Calculated properties

Compound	Symmetry	System	measured	Functional	Result
CaScNiGa3(001) slab	I-4m2, tetragonal	no spin	-	r²SCAN	surface energy 0.48 J/m²
LaOsGe3	I4mm	-	-	r²SCAN	unscreened plasma energy of free electrons 3.74 eV; least unscreened plasma energy over polarisations 3.23 eV; lowest plasmon 15.87 eV; sunlight absorbed by an opaque piece 47 %; daylight through a 10 nm film 20 %; width of hyperbolic range 0.00 eV
Ba6NiAu3	P2_1/c, monoclinic	-	-	r²SCAN	electrons per atom (filled shells, Ba 5p) 6.0; band centre from the Fermi level (filled shells, Ba 5p) -14.29 eV; electrons per atom (filled shells, Ni 3d) 9.2; band centre from the Fermi level (filled shells, Ni 3d) -1.44 eV; electrons per atom (filled shells, Au 5d) 9.9; band centre from the Fermi level (filled shells, Au 5d) -4.58 eV
SrP3	C2/m, monoclinic	As(P), site 8j at 0.15 0.25 0.99, in the growth that favours it most	-	r2SCAN with HSE06 band edges	formation energy with Fermi level in mid gap 0.07 eV
In (101) deposited on AlNbO4 (001)	-	-	-	r2SCAN+rVV10	shortest distance across 2.87 Å; interface dipole 0.36 eV
La2Pd6Sn	P-3m1, trigonal	-	-	r²SCAN	nearest neighbours (Pd–Sn) 2.65 Å; nearest neighbours (La–Pd) 3.01 Å
Sb4Ta2O11	P-1, triclinic	-1.5% biaxial strain in the (001) plane	-	r²SCAN	theoretical smallest direct gap 3.011 eV
RbUTaS6	P312	-	-	r2SCAN+rVV10	theoretical band gap 1.24 eV
Li2PtH6	Fm-3m, cubic	reaction: emptying_H2	-	the RPA on a reaction (on r2SCAN's orbitals)	mean energy to give off all its H2 by the RPA 0.48 eV per molecule
BaSnS3	C2/c, monoclinic	-	-	r2SCAN+rVV10 shifted to the HSE06 gap	theoretical onset above band gap 0.33 eV; onset of direct absorption at 10 per μm 2.87 eV; direct absorption at 589 nm 3.8 per μm; efficiency of an ideal solar cell 0.5 μm thick by direct absorption 17.3 %
K3TaPo3Se	R3m	-	-	r2SCAN+rVV10	electron density of states mass 2.1 m_e; effective density of conduction states at 300 K 7.4e+19 per cm³; distance to the next conduction band 0.00 eV; hole mass 0.58 m_e; hole density of states mass 0.64 m_e; effective density of valence states at 300 K 1.3e+19 per cm³
YPt2Sn	P6_3/mmc, hexagonal	-	-	r²SCAN	superconducting temperature at other mu star (0.10) 0.11 K; superconducting temperature at other mu star (0.16) 0.00 K
CaAl2 deposited on ZnO (0001)	-	-	-	r²SCAN	interface energy -6.43 J/m²
ThAsSe	P4/nmm, tetragonal	-	-	r²SCAN	bulk modulus 91 GPa
GdY2Ni9	R-3m, rhombohedral	-	-	r²SCAN	density 8.44 g/cm³; energy above competing phases 1 meV/atom; cohesive energy 4.85 eV/atom; states at Fermi level 0.73 per eV per atom
CuMn2(PO4)3	P-1, triclinic	at 300 K	-	r2SCAN+U	lattice thermal conductivity 1.6 W/(m K); isotopically pure lattice thermal conductivity 1.6 W/(m K); lattice thermal conductivity in 100 nm grains 1.6 W/(m K); lattice thermal diffusivity 0.69 mm²/s; isochoric heat capacity 2.35 MJ/(m³ K); heat capacity weighted anharmonic linewidth percent of frequency 4.4
Au4AtCl3	Cmm2, orthorhombic	-	-	r2SCAN+rVV10	energy above hull 50 meV/atom; density 8.64 g/cm³; formation energy with spin-orbit coupling -0.157 eV/atom
Sn4GeTe5	R-3m, rhombohedral	-	Sn0.8Ge0.2Te (alloy, Fm-3m): bulk modulus 36.89 GPa (diamond-anvil synchrotron X-ray diffraction at room temperature)	r2SCAN+rVV10	hydrostatic bulk modulus 48.4 GPa
K3Cr3TiO8	R-3m, rhombohedral	-	-	r2SCAN+U	energy of formation -2.42 eV per atom
Cs2K3CuAs2	P6_3/mmc, hexagonal	-	-	r2SCAN+rVV10	mean Bader basin volume (Cs) 42.5 Å³; mean Bader basin volume (K) 24.8 Å³; mean Bader basin volume (Cu) 28.0 Å³; mean Bader basin volume (As) 48.7 Å³
La2P3N7	C2/c, monoclinic	-	-	r²SCAN	elastic constant (C11) 403 GPa; elastic constant (C12) 74.1 GPa; elastic constant (C13) 106 GPa; elastic constant (C22) 275 GPa; elastic constant (C23) 68.6 GPa; elastic constant (C33) 369 GPa
Zr3Pt4Zn2	C2/m, monoclinic	-	-	r²SCAN	states at the Fermi level 0.58 per eV per atom
Hg3Se2S	Cc	-	-	r2SCAN+rVV10	bulk modulus 56 GPa
Heusler Rh2MnPb(331) slab	-	-	-	r²SCAN	surface energy 1.37 J/m²
TiSbS3	Pnma, orthorhombic	-	-	r2SCAN+U+rVV10 and HSE06	electronic permittivity 9.10; ionic permittivity 14.4; refractive index 3.02; birefringence 0.279; reflectance below the gap 0.252; electronic polarisability 18.9 Å³ per formula unit
LiSrLaO3	Pnma, orthorhombic	-	-	r²SCAN	energy above hull 0.0 meV/atom; cohesive energy 5.67 eV/atom; density 5.63 g/cm³
Ti2S	Pnma, orthorhombic	-	-	r²SCAN	states at the Fermi level 0.66 per eV per atom
LaYbO3 perovskite	-	at 300 K	-	r²SCAN	cubic forces at classical thermal displacements percent of harmonic 15; four phonon percent of heat carrying phonons scattering 18; tunnelling percent of conductivity 15
Ba2FeSe3	Pnma, orthorhombic	-	-	r2SCAN+rVV10	energy above hull 15 meV/atom; cohesive energy 4.64 eV/atom; density 5.34 g/cm³
Au (110) deposited on BeTe (110)	-	-	-	r2SCAN+rVV10	shortest distance across 2.29 Å; interface dipole 0.394 eV
VIr2TeSe5	Cm, monoclinic	-	-	r²SCAN	volume 21.1 Å³ per atom
MnIr3Al2	P-3m1	-	-	r²SCAN	volume 13.6 Å³ per atom